layered double perovskite Cs4Bi2CdCl12 by HSE06 => computed SOC-corrected band gap 3.41 eV [lab value: optical gap = 3.2 eV (powder, diffuse reflectance)]
ordered Ba0.75Sr0.25C2 (C2), strained +5.4% in shear between [100] and [010] by r2SCAN => frequency of the lowest Γ-point optical mode (negative values denote imaginary frequencies) 42.33 1/cm
Ta3W (Cmmm) by r2SCAN => elastic constant C44 67.8 GPa, elastic constant C55 70.1 GPa, elastic constant C66 62.9 GPa
BeSiAsP (I212121), Li-on-Be substitution, at the defect's most favorable μ limit by r²SCAN with HSE06 band edges => formation energy (charge 0, Fermi level at VBM) 1.69 eV, formation energy (charge -1, Fermi level at VBM) 1.75 eV
ordered La2BiTe0.5Se0.5 (P2/m) by r²SCAN+rVV10 => band center ε_6p − EF of occupied Bi states -2.29 eV, Te 5s orbital occupancy per atom 1.6, band center ε_5s − EF of occupied Te states -12.19 eV, Te 5p orbital occupancy per atom 4.4, band center ε_5p − EF of occupied Te states -4.00 eV, Se 4p orbital occupancy per atom 4.6
ZB GaAs, hole carriers by r²SCAN with spin–orbit coupling (remark: The undoped crystal's own electrons and holes change the coefficient by 10 μV/K or more up to 10¹⁸ per cm³ at 900 K, and the second set's often at heavier doping and lower temperature too. Those values hang on the gap, and on giving electrons and holes the same relaxation time. r2SCAN usually makes a gap too narrow. HSE06 gives these bands a gap of 1.26 eV) => (S²σ/τ)_max at T = 300 K 8.3 ×10¹⁰ W/(m K² s), (S²σ/τ)_max at T = 600 K 30 ×10¹⁰ W/(m K² s), (S²σ/τ)_max at T = 900 K 62 ×10¹⁰ W/(m K² s)
UPt2Si2 (P4/nmm) by r2SCAN (remark: metallic, and in good metals electrons carry most of the heat) => Pugh's ductility index (B/G) 2.93, longitudinal speed of sound 4.34 km/s, speed of sound (transverse waves) 2.10 km/s, mean acoustic wave velocity 2.36 km/s, characteristic Debye temperature Θ 271 K, minimum lattice thermal conductivity κ_min 0.70 W/(m·K)
NbPS (Immm) by r2SCAN => smallest phosphorus–phosphorus separation d_min 2.24 angstrom, distance between the nearest niobium and phosphorus atoms 2.59 angstrom, distance between the nearest niobium and sulfur atoms 2.59 angstrom
Ti6Al7 (P4/m) by r2SCAN => formation energy per atom -0.4 eV/atom
FeCo2Sn3 (Pmma) by r²SCAN+DMFT at 600 K with a fixed double counting => spectral weight on magnetic ions normalised to the total at the poorer edge of the DMFT energy gap, assigned 0 if there is no gap or a broad band sets it 0.00 %, average long-lived magnetic moment of the Fe atoms from DMFT 1.45 μ_B
Y2Ag2SeS3 (Cm) by r2SCAN (remark: signs depend on the cell's orientation) => electronic contribution to the Pockels coefficient r33 0.74 pm/V, electronic contribution to the Pockels coefficient r51 -0.11 pm/V, electronic contribution to the Pockels coefficient r11 0.37 pm/V, electronic contribution to the Pockels coefficient r13 -0.11 pm/V, electronic contribution to the Pockels coefficient r53 -0.47 pm/V, electronic contribution to the Pockels coefficient r42 0.19 pm/V
TiPdCuZn (F-43m) by r2SCAN => atomic volume 14 A^3/atom
ordered CdSn0.5Si0.5P2 (I-4), P vacancy, at the defect's most favorable μ limit by r²SCAN with HSE06 band edges => formation energy (charge +3, Fermi level at VBM) 1.08 eV, formation energy (charge +2, Fermi level at VBM) 0.99 eV, formation energy (charge +1, Fermi level at VBM) 0.92 eV, formation energy (charge 0, Fermi level at VBM) 1.88 eV, formation energy (charge -1, Fermi level at VBM) 3.08 eV, formation energy (charge -2, Fermi level at VBM) 5.12 eV
MgNi6As4 (P-6m2) by phonons alone in r²SCAN, at 300 K => electron mean free path λ at 300 K (r2SCAN, with any SOC correction) 4.7 nm, phonon-limited electrical resistivity at 300 K 34.11 uOhm cm
Ti4MoPd3 (P4/mmm) by r2SCAN => elastic constant C11 202 GPa, elastic constant C12 150 GPa, elastic constant C13 145 GPa, elastic constant C33 178 GPa, elastic constant C44 42.7 GPa, elastic constant C66 44.0 GPa
Sc2ZrAg6 (C2/m) by r2SCAN => average Bader volume of Sc 11.6 Å³, average Bader volume of Zr 15.4 Å³, average Bader volume of Ag 21.9 Å³
Ag3BiO3 (I41), C-on-O substitution, Wyckoff site 8b, x = 0.04, y = 0.91, z = 0.66 by r²SCAN with HSE06 band edges => E(+/2+) - E_VBM 0.85 eV, E_CBM - E(+/2+) 1.77 eV
RuAl2Mo2C5 (R3m) by SevenNet-0 (machine-learned potential) => frequency of the lowest Γ-point optical mode (negative values denote imaginary frequencies) -84.03 1/cm
BaTiNiAs2 (I-4m2) by PET-OMat-S (machine-learned potential) => frequency of the lowest Γ-point optical mode (negative values denote imaginary frequencies) 81.69 1/cm
Ba2Pt3O8 (R-3m) by r2SCAN => atomic volume 16 A^3/atom
Mg3Cu2 (P-3m1) by r2SCAN => free-carrier plasma energy without interband screening 7.20 eV, energy of the lowest plasmon mode 11.19 eV, plasmonic figure of merit −ε′/ε″ at 633 nm 0.97, solar absorptivity of the opaque material 24 %, VLT (10 nm film) 29 %, hyperbolic spectral bandwidth Δ(ħω) 0.00 eV
ordered ScNbSn0.75Ge0.25 (I4mm) by r²SCAN+rVV10 (remark: doubtful: the cell and its end members may not have kept one structure) => ΔE_mix vs. P4/nmm ScNbGe and P4/nmm ScNbSn 15.02 meV per atom
tetragonal BaNi2P4, (101) face, terminated by a half layer of Ba over NiP by r2SCAN => mean in-plane tensile surface stress 0.3 N/m
Au4InSn2Bi (I4/mmm) by r2SCAN => distance between the nearest gold and indium atoms 2.76 angstrom, distance between the nearest gold and tin atoms 2.86 angstrom, distance between the nearest gold and bismuth atoms 2.88 angstrom
Ba2SiS4 (P21/m), electrons by r²SCAN with spin–orbit coupling => (S²σ/τ)_max at T = 300 K 9.8 ×10¹⁰ W/(m K² s), (S²σ/τ)_max at T = 600 K 24 ×10¹⁰ W/(m K² s), (S²σ/τ)_max at T = 900 K 37 ×10¹⁰ W/(m K² s)
In3AlP2As2 (P3m1), -1.5% uniaxial strain along [1-100] by PBEsol => frequency of the lowest Γ-point optical mode (negative values denote imaginary frequencies) 35.29 1/cm
Ge8SSe3Te4 (Pm), P substituting for Te (site 4 of 4), 1 in 8 by rVV10 => substitution energy E_sub 0.8 eV
RbTa(PO4)2 (C2/m) by r2SCAN => electric field gradient Vzz at Rb 2.90 ×10²¹ V/m², EFG asymmetry parameter η at the Rb site 0.90, magnitude of CQ(Rb) 9.36 MHz, highest NQR transition frequency for Rb 5.27 MHz, electric field gradient Vzz at Ta -7.12 ×10²¹ V/m², EFG asymmetry parameter η at the Ta site 0.78
Ni4Pd3Cu (P4mm) by r2SCAN => bulk modulus K 190 GPa
Al(001) on TiO2(101) (anatase structure) by r²SCAN+rVV10 with HSE06 band edges => n-type Schottky barrier 0.06 eV
IrGa2 (Fm-3m) by PBEsol => computed electronic band gap 0.0 eV
BaGaSn (P-6m2) by r2SCAN => free-carrier plasma energy without interband screening 3.86 eV, minimum unscreened plasma energy over polarizations 2.35 eV, energy of the lowest plasmon mode 10.80 eV, interband threshold energy Eib 0.65 eV, solar absorptivity of the opaque material 55 %, VLT (10 nm film) 29 %